PET-OMAD-S+D3(BJ) (machine-learned potential) run on C10H9NO2 (P2_1), under an applied pressure of 4 GPa finished: volume = 7.7 Å³/atom; vs measured: C10H9NO2 (P21) at ambient pressure: volume 9.85 Å³/atom (294 K, diffraction)
r²SCAN run on Al2SiSe (I-42d) finished: volume = 23.4 Å³/atom
r2SCAN+rVV10 run on Mg2Ge3ZnO6 (Pm) finished: volume = 12.9 Å³/atom
OFR2 run on ordered Mg0.25Hg0.75S (P3m1) finished: volume = 24.9 Å³/atom
r²SCAN run on ScTiZn6 (P-6m2) finished: volume = 15.2 Å³/atom
rev-vdW-DF2 run on SnS2 (tin disulfide) (R-3m) finished: volume = 23.0 Å³/atom
HSE06 run on K5CuAs2 (R-3m) finished: volume = 31.4 Å³/atom; vs measured: K5CuAs2 (P63/mmc): volume 29.38 Å³/atom (diffraction)
r²SCAN run on Sc2GeS3 (P-3m1) finished: volume = 18.6 Å³/atom
r2SCAN+U run on Sr3FeSi2O8 (Pmc21) finished: volume = 14.2 Å³/atom
HSE06 run on Y4InS3 (I4/mmm) finished: volume = 23.3 Å³/atom
r²SCAN run on Hf2Ni2Pd2InAl (P-4m2) finished: volume = 15.8 Å³/atom
HSE06 run on ordered Si0.5Ge0.125Sn0.375 (P2), uniaxial strain ∥ [001]: -1.2% finished: volume = 25.3 Å³/atom
r²SCAN run on VPd11 (Cmmm) finished: volume = 14.7 Å³/atom
PET-OMAD-S (machine-learned potential) run on Hf3TiCN3 (Pmmm) finished: volume = 11.1 Å³/atom
r²SCAN run on Mg6GaAl2 (C2/c) finished: volume = 20.5 Å³/atom
r²SCAN run on BiRu2O6 (P-31m) finished: volume = 12.8 Å³/atom